Calculated properties

* BaBrI2K (Cmcm): r2SCAN+rVV10 number of electrons in occupied 3p states per K atom 6.0, occupied K 3p band centre relative to the VBM -12.60 eV, number of electrons in occupied 5p states per Ba atom 6.0, occupied Ba 5p band centre relative to the VBM -11.91 eV, number of electrons in occupied 5p states per I atom 5.7, occupied I 5p band centre relative to the VBM -0.93 eV
* TaMnNi2 (I4/mmm): MS-B86bl E_f -0.2 eV per atom
* ordered Cd0.75Hg0.25Se (Pm): r2SCAN meta-GGA distance from selenium to the closest atom in its first coordination shell 2.657 Å, maximum distance from Se to its first-shell neighbors 2.684 Å
* InSr (Fdd2), hole carriers: HSE06 + spin-orbit coupling thermopower S with 1e+18 carriers/cm³ at 900 K -71 uV/K, thermopower S with 1e+19 carriers/cm³ at 900 K -70 uV/K, thermopower S with 1e+20 carriers/cm³ at 900 K -58 uV/K, thermopower S with 1e+21 carriers/cm³ at 900 K 51 uV/K
* CaHfN2O8 (P-3): DFT (PBEsol) theoretical direct band gap 3.861 eV
* monoclinic Gd3BiO3(100)/cubic PbTiO3(100): r2SCAN+rVV10 with HSE06 band edges (remark: 4f levels left out) ΔEv (Gd3BiO3 relative to PbTiO3) 3.31 eV, ΔEc (Gd3BiO3 relative to PbTiO3) 1.22 eV
* BiO5Sr2Zn (Cmc2_1): r2SCAN meta-GGA (remark: metallic, and in good metals electrons carry most of the heat) bulk/shear modulus ratio 2.11, longitudinal wave speed cL 4.92 km/s, vt 2.65 km/s, Debye sound velocity vD 2.96 km/s, Debye temperature θD 362 K, theoretical minimum κL 0.96 W/(m·K)
* CaBi2Te4 (R-3m): strained cells' levels (r2SCAN, without spin-orbit coupling) deformation potential E_def of the valence band 3.8 eV
* Al2BaO6Zr (P2_1/c), under biaxial strain of +1.2% in the (001) plane: HSE06@PBE theoretical direct band gap 5.760 eV
* AlPt3Sr2Zn4 (P-4m2): r2SCAN meta-GGA CIELAB lightness 82, a* coordinate in CIELAB color space 1, CIELAB b* (+ yellow, − blue) 8, chroma in the CIE L*a*b* colour space 8
* Pt2Ru4TaW (I4/mmm): SevenNet-l3i5 (machine-learned potential) minimum optical phonon frequency ω_min at the Γ point (imaginary modes negative) -80.65 cm^-1
* ordered Sn0.5Ge0.25Si0.25 (Ama2), neutral missing Ge atom, 32-site supercell: DFT (PBEsol) density of states within about 0.4 eV of the Fermi energy 0.194 states/eV per atom
* Nb12WO33 (C2), (001) surface, ending in half a plane of O over O and Nb, from the bulk band edges: r2SCAN meta-GGA E_vac − E_VBM 7.8 eV
* Ag4CoF7 (P-1): r2SCAN+U magnetization M 0.0 μB/atom
* amorphous Si–B–H (71 at.% Si, 5 at.% B and 24 at.% H, 1.995 g/cm3): r2SCAN+rVV10 (remark: a learned potential made the glass; the alloy has partly unmixed) amorphous limit of thermal conductivity (Cahill–Pohl) at room temperature 1.0 W/(m·K), high-temperature limit of the Cahill-Pohl minimum thermal conductivity 1.2 W/(m·K), longitudinal elastic wave speed 6.84 km/s, shear wave velocity 4.04 km/s
* corundum-type O3V2, under biaxial strain of -3.6% in the (10-10) plane: PBEsol+U density of states within about 0.2 eV of the Fermi energy 0.088 states/eV per atom, near-EF spin polarization 100 %, maximum local spin moment 1.929 μB; vs observed: unstrained O3V2 (R-3c): ordered moment = 1.2 μB (for V)
* GeHfO4 (I4_1/amd), hole carriers: HSE06 + spin-orbit coupling maximum PF/τ at room temperature 31 ×10¹⁰ W/(m K² s), maximum PF/τ at 600 K 54 ×10¹⁰ W/(m K² s), maximum PF/τ at 900 K 63 ×10¹⁰ W/(m K² s)
* CaCuGe2Ru (I-4m2): MACE-MPA-0 (machine-learned potential) B0 88 GPa
* GeLaP2 (P1): r2SCAN+rVV10 cell volume per atom 22 Å^3/atom
* ordered In0.5Al0.5N (Pna2_1), Mg atom occupying an Al lattice site: r2SCAN with HSE06 band edges (remark: further charges may be stable) number of unpaired electrons in the 0 charge state 1, number of unpaired electrons in the -1 charge state 0.00
* Ga2SiTe (I-42d), temperature: 600, bands: hse06, carriers: holes, doping: 19: AMSET without the carriers' screening of phonons (r2SCAN's bands fitted to HSE06's, with spin-orbit coupling) AMSET-calculated hole mobility μh at 600 K 125 cm²/Vs, AMSET hole mobility along the second-best axis at 600 K 132 cm²/Vs, relative contribution of polar optical phonons to hole scattering in the pure crystal at 600 K 88 %, intrinsic hole–polar-phonon scattering rate at 600 K 31.4 per ps, μp from AMSET at 600 K and 10¹⁹ holes/cm³ 89 cm²/Vs, σ (p = 10¹⁹ cm⁻³, 600 K, AMSET) 143 S/cm
* black P: rVV10 (remark: without LO-TO splitting) highest-frequency Γ mode without LO–TO splitting 452 cm^-1; vs observed: highest zone-centre phonon = 467 cm⁻¹ (orthorhombic A17 black phosphorus, Raman)
* S (P3_221), -0.75% uniaxial deformation along [0001]: HSE06+D3 cell volume per atom 27 Å^3/atom; vs observed: unstrained S (Fddd): volume = 25.52 Å³/atom (diffraction)
* CuSeTe2Y4 (P2/m): r2SCAN+rVV10 number of electrons in occupied 5p states per Te atom 4.5, mean energy of the filled tellurium 5p states measured from the Fermi level -3.94 eV, number of electrons in occupied 4p states per Se atom 4.6, mean energy of the filled selenium 4p states measured from the Fermi level -4.80 eV
* S2Sb3ScSe2Te2 (Cm): rVV10 minimum optical phonon frequency ω_min at the Γ point (imaginary modes negative) 39.03 cm^-1
* Ga6Ti (P6_3/mmc), neutral Ga-on-Ti antisite defect, 28-site supercell: DFT (PBEsol) density of states within about 0.4 eV of the Fermi energy 0.365 states/eV per atom
* HfMo5Ta4 (P4/mmm): r2SCAN meta-GGA E_f -0.1 eV per atom
* La3N5Se2Ta2 (I4/mmm), CB electrons: r2SCAN + spin-orbit coupling (remark: The undoped crystal's own electrons and holes change the coefficient by 10 μV/K or more up to 10¹⁸ per cm³ at 600 K and up to 10¹⁹ at 900 K, and the second set's often at heavier doping and lower temperature too. Those values hang on the gap, and on giving electrons and holes the same relaxation time. r2SCAN usually makes a gap too narrow. HSE06 gives these bands a gap of 0.72 eV) thermopower S with 1e+18 carriers/cm³ at 600 K -232 uV/K, thermopower S with 1e+19 carriers/cm³ at 600 K -243 uV/K, thermopower S with 1e+20 carriers/cm³ at 600 K -79 uV/K, thermopower S with 1e+21 carriers/cm³ at 600 K -65 uV/K
* CMn3Mo (P-4m2): r2SCAN meta-GGA magnetization M 0.0 μB/atom
* ordered V5In0.5Ga0.5 (C2/m), under biaxial strain of -2% in the (100) plane: r2SCAN meta-GGA (remark: without LO-TO splitting) highest-frequency Γ mode without LO–TO splitting 334 cm^-1
* Al0.9375Ga0.0625As0.125Sb0.875/AlxGa1−xSb (x = 0.8125) heterojunction, (001) orientation, at the in-plane lattice constant of InAs: HSE06 + spin-orbit coupling ΔEc (Al0.8125Ga0.1875Sb relative to Al0.9375Ga0.0625As0.125Sb0.875) 0.002 eV, ΔEv (Al0.9375Ga0.0625As0.125Sb0.875 relative to Al0.8125Ga0.1875Sb) -0.140 eV, theoretical bandgap of Al0.9375Ga0.0625As0.125Sb0.875 1.473 eV, theoretical bandgap of Al0.8125Ga0.1875Sb 1.335 eV
* TlBa2InI6 (R3): r2SCAN+rVV10 nearest-neighbour bond length d(Ba–I) 3.41 Å, nearest-neighbour bond length d(In–I) 3.45 Å, nearest-neighbour bond length d(Tl–I) 3.46 Å